DFT results

| Crystal | Space group | Case | Functional | V/N [Å^3/atom] | experimental value |
|---|---|---|---|---|---|
| triclinic C4H4N6O7 | P-1 | - | r2SCAN+rVV10 | 11 | volume = 11.13 Å³/atom (100 K, diffraction) |
| monoclinic Ca2LaBiO6 | C2/m | - | SevenNet-0 (machine-learned potential) | 16 | - |
| RbHgAuSe2 | P2/c | - | r2SCAN+rVV10 | 30 | - |
| hexagonal Ta5N6 | P63/mcm | - | r2SCAN | 11 | volume = 10.92 Å³/atom (diffraction) |
| rhombohedral In3Ga2P2Sb3 | R3m | - | r2SCAN | 29 | - |
| SiCl4 | I-43m | - | vdW-DF-cx | 34 | - |
| Co2ClF3 | C2/m | - | r2SCAN+U+rVV10 | 15 | - |
| monoclinic Ag11V12IF72 | Pm | - | r2SCAN | 15 | - |
| monoclinic Ca2MgCu2 | C2/c | - | r2SCAN | 23 | - |
| orthorhombic Fe3PtPdNi7 | Pmmm | - | EAM (force field) | 12 | - |
| HfTi4C5 | I4/mmm | - | r2SCAN | 11 | - |
| monoclinic GeHfO3 | P21/m | - | mBEEF | 13 | - |
| rhombohedral AuTa11N12 | R32 | - | r2SCAN | 11 | - |
| Y5Sb4Te | I4/mmm | - | r2SCAN+rVV10 | 29 | - |
| LaIrIn2 | Cmcm | - | r2SCAN | 23 | - |
| tetragonal La4AsTe7 | P-4m2 | - | r2SCAN | 31 | - |
| bobierrite (Mg3(PO4)2·8H2O) | - | - | r2SCAN+rVV10 | 8 | - |
| rhombohedral Cu3GaO6 | R3 | - | r2SCAN | 9 | - |
| Hf6PtAl2 | P-62m | - | r2SCAN | 20 | - |
| monoclinic Pd8Ga2As | C2/m | - | r2SCAN | 15 | - |
| orthorhombic CdZn2S2Se | Imm2 | - | PBEsol | 22 | - |
| Li2GeSe3 | Imm2 | - | r2SCAN | 24 | - |
| tetragonal Eu2ZnGe2OS6 | P-421m | - | PBEsol | 22 | - |
| monoclinic Ga3Al8 | C2/m | - | r2SCAN | 16 | - |
| tetragonal TiIr2In | P4/mmm | - | r2SCAN | 16 | - |
| tetragonal Sr2MgZnP2F2 | P-4m2 | 1/1 superlattice | WC | 19 | - |
| tetragonal Ca2VO4 | I-42d | - | r2SCAN+U | 15 | - |
| orthorhombic TiNbCu4 | Immm | - | r2SCAN+D3(BJ)-ATM | 13 | - |
| orthorhombic Zr4Ti2MoBi | Amm2 | - | HSE06 | 21 | - |
| Sc4In3N7 | Immm | - | PET-OMat-S+D3(BJ) (machine-learned potential) | 12 | - |
| rhombohedral BaLaSe2 | R-3m | - | r2SCAN | 32 | - |
| tetragonal BaPdSiGe2 | I4mm | (001) plane strained biaxially by +0.75% | PET-OMAD-S (machine-learned potential) | 21 | - |